Crystal	Symmetry	Case	lab value	Method	Remark	Result
orthorhombic ZnMnO(AsO4)	Pnma	-	-	r²SCAN+U and HSE06	-	electronic permittivity 3.59; ionic permittivity 6.62; refractive index 1.89; birefringence 0.270; reflectance below the gap 0.095; electronic polarisability 11.2 Å³ per formula unit
RhH	Fm-3m	(110) surface, ending in half a plane of RhH over RhH	-	DFT-r2SCAN	-	moment within spheres of topmost atoms (Rh) 0.52 μB
triclinic C18H20N2NiO4	P-1	-	-	r²SCAN+rVV10 shifted to the HSE06 gap	-	refractive index at long wavelengths 1.84; electronic permittivity 3.40; refractive index at 589 nm 1.91; birefringence at long wavelengths 0.544; birefringence at 589 nm 0.627; Abbe number 16
monoclinic BS2	P2_1/c	substitutional nitrogen on the sulfur site, reduced coordinates (0.24, 0.03, 0.27), position 4e	-	r²SCAN+rVV10 with HSE06 band edges	-	unpaired electrons (charge 0) 1; unpaired electrons (charge -1) 0.00
Cu4HfTe4	I-42m	at 300 K	-	r²SCAN+rVV10	-	frequency below which heat is carried in 100 nm grains (50%) 40 cm-1; frequency below which heat is carried in 100 nm grains (90%) 71 cm-1
3C-SiC	-	substitutional barium on the silicon site, Δμ at the growth limit of lowest defect ΔH_f	-	r²SCAN with HSE06 band edges	-	formation energy with Fermi level at valence band top (charge +3) 8.54 eV; formation energy with Fermi level at valence band top (charge +2) 7.56 eV; formation energy with Fermi level at valence band top (charge +1) 8.52 eV; formation energy with Fermi level at valence band top (charge 0) 9.98 eV; formation energy with Fermi level at valence band top (charge -1) 11.89 eV; formation energy with Fermi level at valence band top (charge -2) 14.43 eV
HfS	I41md	-	-	vdW-DF3-opt1	without LO-TO splitting	top optical phonon 358 cm⁻¹
HgSnF6	R-3	-	-	DFT-r2SCAN	-	mean Bader charge (Hg) 1.44 e; mean Bader charge (Sn) 2.85 e; mean Bader charge (F) -0.71 e
rhombohedral BiSb3Te6	R3m	-	-	r²SCAN and r²SCAN+rVV10	-	highest polar longitudinal frequency 171 cm-1
rhombohedral PdTiS2	R-3m	-	-	DFT-r2SCAN	-	elastic constant (C11) 117 GPa; elastic constant (C12) 38.4 GPa; elastic constant (C13) 73.0 GPa; elastic constant (C33) 341 GPa; elastic constant (C44) 11.7 GPa; elastic constant (C14) 0.8 GPa
alpha-Al	-	ε_[111] = -2.4%, uniaxial	unstrained Al (Fm-3m): volume 16.41 Å³/atom (diffraction)	PET-OMat-S (machine-learned potential)	-	volume 16.3 Å³ per atom
tetragonal Ca6MgGa	I4/mmm	-	-	DFT-r2SCAN	-	bulk modulus 23 GPa
rock-salt NaCl	Fm-3m	p-type conduction	-	HSE06 with spin–orbit coupling	-	Seebeck coefficient at 600 K (doping 1e+18 per cm³) 813 μV/K; Seebeck coefficient at 600 K (doping 1e+19 per cm³) 615 μV/K; Seebeck coefficient at 600 K (doping 1e+20 per cm³) 418 μV/K; Seebeck coefficient at 600 K (doping 1e+21 per cm³) 235 μV/K
Zn2Si2As3P	C2	-	-	DFT-r2SCAN	-	powder d 64.9 pm/V; largest d with pump and harmonic polarised alike 92.2 pm/V; Miller ratio 0.074 pm/V
ThO2(111) covered by MgSb2O6(001)	-	-	-	r²SCAN+rVV10	-	work of separation 1.56 J/m²; shortest distance across 1.99 Å; interface dipole 1.18 eV
Cs2NbBr4F2	C2/m	-	-	r²SCAN+rVV10	-	field gradient Vzz (Cs) -1.88 ×10²¹ V/m²; field gradient's asymmetry (Cs) 0.70; quadrupole coupling size (Cs) 0.156 MHz; highest NQR line (Cs) 0.032 MHz; field gradient Vzz (Nb) -5.44 ×10²¹ V/m²; field gradient's asymmetry (Nb) 0.13
monoclinic HgSe	C2	-	HgSe (F-43m): volume 28.07 Å³/atom (diffraction)	DFT (LDA)	-	volume 24.2 Å³ per atom
monoclinic Cu2CdGeSe3S (001)	Cm	terminated by a half-occupied layer of Cu over SeS, from the bulk band edges	-	DFT-HSE06	-	surface ionization energy 5.45 eV
monoclinic Ag2IrO5	C2/c	-	-	DFT-r2SCAN	-	states at the Fermi level 0.41 per eV per atom
tetragonal BaMgZnSn2	I-4m2	-	-	DFT-r2SCAN	-	unscreened plasma energy of free electrons 2.27 eV; least unscreened plasma energy over polarisations 2.00 eV; lowest plasmon 11.45 eV; sunlight absorbed by an opaque piece 49 %; daylight through a 10 nm film 17 %; width of hyperbolic range 0.00 eV
SrLa2Pt2	P4/mbm	-	-	DFT-r2SCAN	-	width of hyperbolic range 0.00 eV; mean interband ε2 from 800 to 2500 nm 37
triclinic AgCr2O6	P-1	-	-	r²SCAN with spin–orbit coupling	-	orbital moments (spins along [0.10 1 −0.16], Ag) 0.007 μB; orbital moments (spins along [1 −0.22 0.08], Ag) 0.005 μB
monoclinic FeV2Se4	Cm	-	-	r²SCAN with spin–orbit coupling	-	magnetic anisotropy constant 0.084 MJ/m³; magnetic anisotropy energy 0.024 meV per magnetic atom
monoclinic Mg3Ge3V2O12	C2/c	-	-	r²SCAN+U	-	energy of formation -2.40 eV per atom